Computed values

- F4La2S2Sr (I4/mmm, no. 139): PBEsol εs 14.1
- LiH (lithium hydride) (R3m, no. 160), -4.5% biaxial strain parallel to (0001), zero out-of-plane strain: r2SCAN εs 11.2; vs experimental value: unstrained LiH (Fm-3m): static permittivity = 12.9